Computed values

Task: estimate the HSE06 result for the (001) surface of CrBr2 (P42/mnm) (9.4 Å film).
Answer: magnetic moment 1.33 μ_B/atom

Task: estimate the r²SCAN+rVV10 result for K2Sc2Bi2S (I4/mmm).
Answer: magnetic moment 0.00 μ_B/atom

Q: What does revPBE give for kagome metal Bi5Ti3Cs?
A: The magnetic moment is 0.00 μ_B/atom.

Q: What does r²SCAN give for tetragonal NpPa2PbO8 (I-4m2, No. 119)?
A: The magnetic moment is 0.25 μ_B/atom.

Task: estimate the PBEsol+SOC result for rhombohedral CrZr3Se6 (R-3, No. 148).
Answer: magnetic moment 0.39 μ_B/atom

Q: What does HSE06 give for cubic FeRbCl3 (Pm-3m, No. 221) ([001] axis strained uniaxially by +0.75%)?
A: The magnetic moment is 0.00 μ_B/atom.

Task: estimate the r²SCAN result for Ni6Pt12Cu (R-3).
Answer: magnetic moment 0.46 μ_B/atom

Task: estimate the r²SCAN+U result for orthorhombic FeLaO3.
Answer: magnetic moment 0.00 μ_B/atom
Measurements on FeLaO3 (Pnma) find a saturation moment per atom of 0.0088 μB (orthorhombic perovskite, single crystal, in a saturating field, weak ferromagnetic moment of canted antiferromagnet, bulk).

Q: What does r²SCAN+rVV10 give for stannite SnBeCu2S4?
A: The magnetic moment is 0.00 μ_B/atom.

Q: What does HSE06 give for K3AgMg4(AsO4)4·4H2O (P1)?
A: The magnetic moment is 0.00 μ_B/atom.

Q: What does r²SCAN give for orthorhombic CuPd6Cr2 (Fmmm, No. 69)?
A: The magnetic moment is 0.00 μ_B/atom.

Task: estimate the HSE06+D3 result for tetragonal BaSiSb2 (I-42d, No. 122).
Answer: magnetic moment 0.00 μ_B/atom

Q: What does r²SCAN give for orthorhombic RuAl2O5 (Pnna, No. 52)?
A: The magnetic moment is 0.00 μ_B/atom.

Task: estimate the r²SCAN result for hexagonal SnCuCe (P6_3mc, No. 186).
Answer: magnetic moment 0.00 μ_B/atom
In experiments on SnCuCe (P63mc), the saturation moment per atom is 0.3333 μB (in a saturating field, 5 K, VSM magnetisation at 80 kOe).

Q: What does r²SCAN give for Mn6CN2 (P-31m)?
A: The magnetic moment is 0.00 μ_B/atom.

Q: What does r²SCAN+rVV10 give for monoclinic NbHfTe4 (P2/m, No. 10)?
A: The magnetic moment is 0.00 μ_B/atom.

Task: estimate the r²SCAN+U result for monoclinic BaFe2Se4O12 (P2/c, No. 13).
Answer: magnetic moment 0.00 μ_B/atom

Q: What does r²SCAN give for orthorhombic MgTeO4 (Cmmm, No. 65)?
A: The magnetic moment is 0.00 μ_B/atom.

Q: What does r²SCAN+rVV10 give for K3AgAu3 (Cmcm)?
A: The magnetic moment is 0.00 μ_B/atom.

Task: estimate the r²SCAN result for tetragonal Al2CuTc (P4/mmm, No. 123).
Answer: magnetic moment 0.00 μ_B/atom

Q: What does r²SCAN+rVV10 give for hexagonal AlLa6Sb2 (P-62m, No. 189)?
A: The magnetic moment is 0.70 μ_B/atom.

Q: What does r²SCAN+rVV10 give for orthorhombic In5As3P2 (Imm2, No. 44)?
A: The magnetic moment is 0.00 μ_B/atom.

Task: estimate the PBEsol result for tetragonal VLuNO (P4/mmm, No. 123) (biaxially strained by +3% in the (001) plane).
Answer: magnetic moment 0.00 μ_B/atom

Q: What does PBEsol give for orthorhombic MnCdOS (Pmmn, No. 59) (++−− spin pattern)?
A: The magnetic moment is 0.00 μ_B/atom.

Task: estimate the r²SCAN+U result for monoclinic PuTlK2F6 (P2_1/c, No. 14).
Answer: magnetic moment 0.50 μ_B/atom

Task: estimate the r²SCAN result for monoclinic NbSc2O5 (C2/m, No. 12).
Answer: magnetic moment 0.00 μ_B/atom

Task: estimate the rVV10 result for A15 V3Si.
Answer: magnetic moment 0.00 μ_B/atom

Q: What does HSE06+D3 give for orthorhombic Bi7PbO8Cl8 (Pmm2, No. 25)?
A: The magnetic moment is 0.00 μ_B/atom.

Task: estimate the r²SCAN+U result for LiNbO3-type FeGaO3 (R3c).
Answer: magnetic moment 0.00 μ_B/atom
As measured, FeGaO3 (orthorhombic Pc2_1n, Pna21) has a saturation moment per atom of 0.09 μB (ceramic, 5 K, vibrating sample magnetometry).

Task: estimate the r²SCAN result for tetragonal Co2LaAs2 (I4/mmm, No. 139).
Answer: magnetic moment 0.41 μ_B/atom
In the lab, it shows a net moment of 0.176 μB/atom (with 1.98 Co atoms per formula unit, at 10 K, from the magnetisation in a field, on a polycrystal).

Task: estimate the r²SCAN+U result for monoclinic VLi3F6 (C2/c, No. 15).
Answer: magnetic moment 0.20 μ_B/atom

Q: What does r²SCAN+U give for monoclinic CuLaF5 (C2/c, No. 15)?
A: The magnetic moment is 0.00 μ_B/atom.